Simulation summary

- HfTiMn4 [F-43m], double counting: fixed, bands: pbesol, kelvin: 600: PBEsol+DMFT at 600 K with a fixed double counting magnetic ions' share of the states at the poorer edge of the gap by DMFT, taken as 0 if there is no gap or a wide band sets it 0.00 %
- V3CrNi12 [P4/mmm]: DFT-r2SCAN net magnetic moment 0.34 μB/atom
- Ba3Sn2VO9 [C2/m]: r2SCAN+U energy above hull 60 meV/atom, density 6.91 g/cm³, formation energy with spin-orbit coupling -2.644 eV/atom
- Al3BN4 [R3m]: DFT-r2SCAN mean electron effective mass 0.39 m_e
- alpha-SnSe [Pnma]: SCAN, Reuss's bound, as under hydrostatic pressure bulk modulus 26 GPa; vs measured: bulk modulus 31.1 GPa (alpha-SnSe, GeS type, orthorhombic Pnma, synchrotron powder XRD in DAC)
- LaSb5O12(10-14)/MgTiO3(10-14): r2SCAN+rVV10 work of separation 0.97 J/m², shortest distance across 1.93 Å, interface dipole 0.20 eV
- In4AsP3 [P-43m], Se dopant on a P site (SeP): DFT-HSE06 (remark: further charges may be stable) transition level above valence band (+1/0) 1.14 eV, transition level below conduction band (+1/0) 0.00 eV
- Cs5Rb3Br8 [R-3m]: r2SCAN+rVV10 shifted to the HSE06 gap onset of direct absorption at 1 per μm 5.54 eV, theoretical onset above band gap 0.04 eV, onset of direct absorption at 10 per μm 6.23 eV, direct absorption at 589 nm 0.00 per μm, efficiency of an ideal solar cell 0.5 μm thick by direct absorption 0.0 %
- Na3PuO4(OH)2 [Fdd2]: r2SCAN+U field gradient Vzz (H) 4.09 ×10²¹ V/m², field gradient's asymmetry (H) 0.04, quadrupole coupling size (H) 0.283 MHz, highest NQR line (H) 0.215 MHz
- NbMo5 [Cmmm]: DFT-r2SCAN interband ε2 (0.5 eV) 40, interband ε2 (0.75 eV) 22, interband ε2 (1 eV) 26, interband ε2 (1.25 eV) 31, interband ε2 (1.5 eV) 34, interband ε2 (2 eV) 29
- SrCu2O3 [Cmmm]: DFT-r2SCAN electrons per atom (filled shells, Cu 3d) 9.2, band centre from the valence band top (filled shells, Cu 3d) -2.62 eV, electrons per atom (filled shells, O 2p) 5.2, band centre from the valence band top (filled shells, O 2p) -3.29 eV
- LaY4Bi5 [Immm]: r2SCAN+rVV10 electrons per atom (filled shells, Bi 6p) 3.9, band centre from the Fermi level (filled shells, Bi 6p) -2.19 eV
- NaYO2 [P6_3/mmc]: DFT-PBEsol lowest optical phonon at the zone centre (negative if imaginary) 37.21 cm⁻¹, mean electronic relative permittivity 3.623, long-wavelength refractive index (mean over directions) 1.903, birefringence (extraordinary less ordinary index) -0.232
- Fe7Ni2 [P-3m1]: DFT-r2SCAN largest atomic moment 3.02 μB, magnetisation 2.38 T, size of the spin polarisation at Fermi level 52 %, lead of parallel spins over the best other order 119 meV per magnetic atom
- Rb3CuCd2F9 [C2/m]: DFT-r2SCAN volume 15.9 Å³/atom
- MgCoMn3O8 [C2/m]: DFT-HSE06 (remark: In HSE06's run a moment on Co fell from 1.80 to 0.03 μB. In many like cases that we examined, a state that kept its moment lay lower in HSE06, so this gap may be a higher state's, and far off) sizes of the largest moments within atomic spheres (Mn) 3.41 μB